| Compound | Symmetry | System | Functional | Remark | Result | experimental value |
|---|---|---|---|---|---|---|
| KGaSiSeS3 | P1, triclinic | - | DFT-PBEsol | - | energy of formation -0.82 eV/atom | - |
| Nb2Rh2GaSb | I-42d, tetragonal | - | r2SCAN + SOC | The undoped crystal's own electrons and holes change the coefficient by 10 μV/K or more up to 10¹⁸ per cm³ at 600 K and up to 10¹⁹ at 900 K, and the second set's often at heavier doping and lower temperature too. Those values, of which some even have their sign reversed, hang on the gap, and on giving electrons and holes the same relaxation time. HSE06 gives these bands a gap of 0.91 eV | undoped conductivity over relaxation time (a, 300 K) 0.00011 ×10¹⁸ per Ω m s; undoped conductivity over relaxation time (a, 600 K) 0.049 ×10¹⁸ per Ω m s; undoped conductivity over relaxation time (a, 900 K) 0.51 ×10¹⁸ per Ω m s; undoped conductivity over relaxation time (c, 300 K) 3.8e-05 ×10¹⁸ per Ω m s; undoped conductivity over relaxation time (c, 600 K) 0.022 ×10¹⁸ per Ω m s; undoped conductivity over relaxation time (c, 900 K) 0.25 ×10¹⁸ per Ω m s | - |
| La2Zr2O5Te2 | I4/mmm, tetragonal | - | r2SCAN+rVV10 | - | mean Bader charge (La) 1.88 e; mean Bader charge (Zr) 2.61 e; mean Bader charge (O) -1.35 e; mean Bader charge (Te) -1.11 e | - |
| Bi2OS2 | Cmc21, orthorhombic | - | HSE06 + SOC | - | undoped Seebeck coefficient (a, 900 K) -386 μV/K; undoped Seebeck coefficient (b, 900 K) -204 μV/K; undoped Seebeck coefficient (c, 900 K) 252 μV/K | - |
| cubic tin(IV) pyrophosphate | Pa-3, cubic | - | DFT-r2SCAN | - | field gradient Vzz (Sn) -1.33 ×10²¹ V/m²; field gradient's asymmetry (Sn) 0.00; field gradient Vzz (P) 5.01 ×10²¹ V/m²; field gradient's asymmetry (P) 0.00 | - |
| Na5MoO4N | Cmcm, orthorhombic | mobile holes (h⁺) | r2SCAN + SOC | The holes are so heavy that they may hop rather than move in bands, which the calculation assumes | Seebeck coefficient at 600 K (doping 1e+18 per cm³) 864 μV/K; Seebeck coefficient at 600 K (doping 1e+19 per cm³) 665 μV/K; Seebeck coefficient at 600 K (doping 1e+20 per cm³) 468 μV/K; Seebeck coefficient at 600 K (doping 1e+21 per cm³) 275 μV/K | - |
| BaAuIn2Sn | Imm2, orthorhombic | - | DFT-r2SCAN | - | energy of formation -0.60 eV/atom | - |
| YAgGe | P63/mmc, hexagonal | - | DFT (LDA) | - | density of states within about 0.4 eV of the Fermi level 0.384 states/eV per atom | - |
| zirconium nitride fluoride (ZrNF) | P21/m, monoclinic | - | HSE06 with spin-orbit coupling where it matters, at 300 K | - | density-of-states mass of the holes in HSE06 1.23 mₑ | - |
| Ca3RhO6 | R-3, rhombohedral | 600 K | DFT-r2SCAN | - | lattice thermal conductivity 3.6 W/(m K); isotopically pure lattice thermal conductivity 3.6 W/(m K); lattice thermal conductivity in 100 nm grains 2.8 W/(m K); lattice thermal diffusivity 1.3 mm²/s; isochoric heat capacity 2.84 MJ/(m³ K); heat capacity weighted anharmonic linewidth percent of frequency 4.0 | - |
| ordered GeS0.4Te0.6 | Cm, monoclinic | - | DFT (LDA) | without LO-TO splitting | top optical phonon 255 cm-1 | - |
| Sr2MgBi2 | Cmc21, orthorhombic | - | DFT-r2SCAN | - | lowest optical phonon at the zone centre (negative if imaginary) 46.60 cm⁻¹ | - |
| V2NbIr3 | P4/mmm, tetragonal | - | rev-vdW-DF2 | - | density of states within about 0.2 eV of the Fermi level 1.033 states/eV per atom | - |
| YNb2Ir2 | I4/mmm, tetragonal | - | DFT-r2SCAN | - | volume 20.5 Å³/atom | - |
| Fr2YbF4 | I4/mmm, tetragonal | - | DFT-r2SCAN | - | colour CIELAB (L*) 24; colour CIELAB (a*) -3; colour CIELAB (b*) -9; colour CIELAB (C*) 10 | - |
| Cd2ZnTe3 | P3m1 | -0.5% biaxial strain in the (0001) plane | DFT-HSE06 | - | volume 33.0 Å³/atom | - |
| PbTaSe2 | P-6m2, hexagonal | - | HSE06+D3 | - | volume 22.9 Å³/atom | volume 23.96 Å³/atom (diffraction) |
| V6WFe5 | Immm, orthorhombic | - | DFT-r2SCAN | - | mean Bader basin volume (V) 10.7 Å³; mean Bader basin volume (W) 19.4 Å³; mean Bader basin volume (Fe) 14.6 Å³ | - |
| MgRuCoGe | F-43m, cubic | - | DFT-r2SCAN | - | density of states within about 0.2 eV of the Fermi level 0.386 states/eV per atom; mean Fermi velocity 5.949 10⁵ m/s | - |
| Pt5Cu2Ga | Pbam | (100) surface, 5.4 Å film | PET-OMAD-S (machine-learned potential) | - | surface energy 1.99 J/m2 | - |
| Sc2PdSi2 | P4/mbm, tetragonal | - | DFT-r2SCAN | - | energy of formation -0.97 eV/atom | - |
| BaMg(CO3)2 | R-3c | - | DFT-r2SCAN | - | energy of formation -2.33 eV/atom | formation enthalpy -2351 kJ/mol (298.15 K, temperature dependence of the solubility product) |
| IrCuZn | P3m1 | - | DFT-r2SCAN | - | field gradient Vzz (Cu) -1.05 ×10²¹ V/m²; field gradient's asymmetry (Cu) 0.00; quadrupole coupling size (Cu) 5.60 MHz; highest NQR line (Cu) 2.80 MHz; field gradient Vzz (Zn) -6.36 ×10²¹ V/m²; field gradient's asymmetry (Zn) 0.00 | - |
| vacancy-ordered double perovskite rubidium hexachlorotitanate | - | - | r2SCAN+rVV10 | - | bulk modulus 19 GPa | - |
| Mn4B3N | P-6m2, hexagonal | - | DFT-r2SCAN | - | largest atomic moment 1.64 μB; magnetisation 0.00 T; size of the spin polarisation at Fermi level 3 % | - |
| C13H16O3 | P21, monoclinic | - | r2SCAN+rVV10 | - | calculated band gap 4.68 eV | - |
| Sr3PdAg3 | C2/m, monoclinic | - | DFT-r2SCAN | - | calculated band gap 0.00 eV | - |
| film of hexagonal V2AlC (0001) on hexagonal WC (11-20) | - | - | r2SCAN+rVV10 | - | work of separation 6.23 J/m²; shortest distance across 2.26 Å; contact potential 0.13 eV | - |
| MgFeRhO4 | P4122, tetragonal | 600 K | r2SCAN+U | - | lattice thermal conductivity 11 W/(m K); isotopically pure lattice thermal conductivity 11 W/(m K); lattice thermal conductivity in 100 nm grains 6.2 W/(m K); lattice thermal diffusivity 3.1 mm²/s; isochoric heat capacity 3.49 MJ/(m³ K); heat capacity weighted anharmonic linewidth percent of frequency 2.3 | - |
| Cr2Ni9Sn | P4/mmm, tetragonal | - | DFT-r2SCAN | - | volume 11.5 Å³/atom | - |
| CuAu2Zn8 | C2/m, monoclinic | - | DFT-r2SCAN | - | absorption of a small sphere in water (400 to 700 nm) 15 μm²/μm³; absorption of a small sphere in water (700 to 1350 nm) 2.0 μm²/μm³ | - |
| monolayer SnS2/Ag (110) | - | - | r2SCAN+rVV10 | - | unrelaxed work of separation 0.979 J/m²; spacing 2.22 Å; work function of the contact 4.15 eV; change of vacuum level on adding the sheet 0.918 eV | - |